Computed values

DFT (r2SCAN) gives LiB2C2 (Pnnm) a density of 1.95 g/cm³, an energy above competing phases of 216 meV/atom, a cohesive energy of 5.92 eV/atom and a states at Fermi level of 0.23 per eV per atom. DFT (PBEsol) gives NbHfGe2 (P4/mmm) a lowest optical phonon at the zone centre (negative if imaginary) of 66.93 cm⁻¹, a resistivity from phonons at 300 K (in the basal plane) of 71.80 μΩ cm, a resistivity from phonons at 300 K (along c) of 48.41 μΩ cm, an electron-phonon coupling constant λ of 0.978 and an electrons' mean free path at 300 K of 2.372 nm. DFT (LDA) gives InCu2Y (Fm-3m) (on the lattice of YAg2In) a lowest optical phonon at the zone centre (negative if imaginary) of 67.71 cm⁻¹. DFT (r2SCAN) predicts that Fe5Ta3B2 (P4/mbm) has a density of 12.36 g/cm³, an energy above competing phases of 120 meV/atom, a cohesive energy of 6.22 eV/atom and a states at Fermi level of 0.29 per eV per atom. DFT (PBEsol) gives Pt2Si (I4/mmm) (+1.5% biaxial strain in the (001) plane) a volume of 15.5 Å³ per atom. As measured, unstrained Pt2Si (I4/mmm) has a volume of 15.49 Å³/atom (diffraction). DFT (r2SCAN) gives NiSrN (P42/mmc) a logarithmic mean energy of the phonons that couple in r2SCAN of 27.4 meV and a product of λ and the phonons' mean square energy in r2SCAN of 139 meV². DFT (r2SCAN) gives SnPbEuLi5 (P4/mmm) a density of 5.15 g/cm³, an energy above competing phases of 2 meV/atom, a cohesive energy of 2.49 eV/atom and a states at Fermi level of 0.39 per eV per atom. MEAM (force field) gives delta-TiN (+1.6% uniaxial strain along [111]) an energy relative to the unstrained cell of 3.454 meV/atom and a uniaxial stress, positive in tension of 7.237 GPa. DFT (r2SCAN) predicts that In5CoGd (P4/mmm) has a largest atomic moment of 7.18 μB, a magnetisation of 0.00 T, a size of the spin polarisation at Fermi level of 0.0 % and a lead of parallel spins over the best other order of -22 meV per magnetic atom. PBE+D3(BJ) gives a 2D sheet of 3R-MoS2 (1 layer) a cleavage energy of 0.53 J/m². DFT (PBE) predicts that LaNaGeI3Br3 (P3) has a magnetic moment of 0.00 μB per atom. DFT (PBEsol) gives L12 Ni3Si (+1.6% uniaxial strain along [111], other dimensions held) a lowest optical phonon at the zone centre (negative if imaginary) of 197.2 cm⁻¹. r2SCAN+rVV10 predicts that EuO3H3 (Pmn21) has a volume of 10.1 Å³ per atom. DD-r2SCANH predicts that CaB3C4N (Pmm2) has an excess of the least direct gap over the band gap by DD-r2SCANH of 0.00 eV. PBE+SOC gives AlB2-type HfB2 (P6/mmm) (+3% shear strain between [1-100] and [11-20]) a computed band gap of 0.00 eV. Experimentally, unstrained HfB2 (P6/mmm) has a band gap of 0 eV (a metal, no gap). PBEsol+D3(BJ) predicts that Al3NP2 (P3m1) has a volume of 16.6 Å³ per atom. r2SCAN+U+rVV10 gives K2NbVCl6 (C2/m) a magnetic moment of 0.00 μB per atom. DFT (r2SCAN) predicts that Fe5O8 (P-1) has a volume of 10.0 Å³ per atom. r2SCAN+rVV10 predicts that GaCsS2 (I222) has a density of 2.86 g/cm³ and a cohesive energy of 3.63 eV/atom. PBE+rVV10L predicts that MoVTaP3 (P-6) has a formation energy of -0.83 eV per atom. DFT (r2SCAN) predicts that ZnRh2Ge (Fm-3m) has a computed band gap of 0.00 eV. PBEsol, quasi-harmonic to first order predicts that D022 HfAl3 (I4/mmm) has a mean linear thermal expansion at 300 K by PBEsol of 10.4 10⁻⁶/K, a mean linear thermal expansion from 300 to 1000 K by PBEsol of 11.3 10⁻⁶/K and a mean Grüneisen parameter at 300 K by PBEsol of 1.54. PBE+D3(BJ) predicts that carbon replacing nitrogen (C(N)) in wurtzite AlN (under -0.5% of biaxial strain in the (0001) plane, 25% C) has a computed widest gap near the Fermi level of 2.243 eV and a computed gap between filled and empty levels of 0.000 eV. In the lab, undoped AlN (2H, P63mc) shows a band gap of 6.2 eV (300 K). DFT (r2SCAN) gives MnRuP (P-62m) a volume of 13.4 Å³ per atom. r2SCAN+rVV10 gives Ba2SbCl (Fm-3m) a density of 5.20 g/cm³, an energy above competing phases of 104 meV/atom and a cohesive energy of 4.04 eV/atom. DFT (r2SCAN) gives Os3LaB2 (P6/mmm) a volume of 13.8 Å³ per atom. DD-r2SCANH with spin-orbit coupling gives NiRb2S2 (Immm) an excess of the least direct gap over the band gap by DD-r2SCANH of 0.46 eV. DFT (r2SCAN) gives Ca2SnGe2 (P4/mbm) a computed band gap of 0.00 eV. DFT (PBEsol) gives the NbTaAsP (010) surface (Imm2) (5.1 Å film) a work function of 4.50 eV. DFT (PBEsol) gives Sr4SeO3 (Pm-3m) a density of 4.744 g/cm³, a mean distance to the nearest neighbour of 2.754 Å, a lattice constant a of 5.508 Å, a mean distance from O to its 6 nearest neighbours of 2.754 Å and a mean distance from Se to its 6 nearest neighbours of 2.754 Å. DFT (r2SCAN) predicts that ReO2 (Pbcn) (no spin) has a density of 11.66 g/cm³, a cohesive energy of 6.04 eV/atom and a states at Fermi level of 0.29 per eV per atom. In the lab, ReO2 (orthorhombic, Pbcn) shows a density of 11.4 g/cm³ (high-temperature form). r2SCAN with independent particles and HSE06's gap, where absorption reaches 1 per μm gives WSnO3F2 (P1) (remark: by direct transitions alone, 1.54 eV above the indirect gap) a photon energy at which absorption reaches 1 per μm of 3.79 eV.